Values from experiment

GdBe13 (NaZn13 type, Fm-3c, 112 atoms per cell) by measurement -> unit-cell volume 1083 Å³
Sr2H6Ru (Fm-3m, Z = 4, diffraction) by measurement -> unit-cell volume 439 Å³
LiMgP (cubic MgAgAs type (C1b, half-Heusler), F-43m, 12 atoms per cell, X-ray powder diffraction) by measurement -> unit-cell volume 217.1 Å³
Sr2MgB2O6 (C2/m, Z = 2, 113 K, diffraction) by measurement -> unit-cell volume 249.8 Å³
Zr6FeSb2 (P-62m, Z = 1, polycrystal, powder X-ray diffraction) by measurement -> unit-cell volume 190.6 Å³
Sr2FeMoO6 (tetragonal double perovskite, I4/m, Z = 2, polycrystal, XRD Rietveld refinement) by measurement -> unit-cell volume 245.1 Å³
Th3As4 (Th3P4 type, I-43d, Z = 4) by measurement -> unit-cell volume 693.2 Å³
AlN (zincblende, F-43m, Z = 4, 298 K) by measurement -> unit-cell volume 84.03 Å³
NbSnNi2 (Fm-3m, 16 atoms per cell, experimental value quoted from Wernick 1983) by measurement -> unit-cell volume 235.9 Å³
K4MnCl6 (chlormanganokalite, R-3c, hexagonal axes, 66 atoms per cell) by measurement -> unit-cell volume 1828 Å³
Sb2O3 (Fd-3m, Z = 16, diffraction) by measurement -> unit-cell volume 1382 Å³
Ar (fcc, Fm-3m, 4 atoms per cell) by measurement -> unit-cell volume 150.6 Å³
TaCo2 (β, f.c.c., Fd-3m, Z = 8) by measurement -> unit-cell volume 304.7 Å³
Sr3Cr2O8 (trigonal R-3m, R-3m, hexagonal axes, 39 atoms per cell, single crystal, earlier single-crystal diffraction) by measurement -> unit-cell volume 541.7 Å³
La4CdNi (F-43m, Z = 16, Guinier powder X-ray diffraction) by measurement -> unit-cell volume 2908 Å³
H6C2SN3ClO (P21/c, Z = 4, 120 K, diffraction) by measurement -> unit-cell volume 612.8 Å³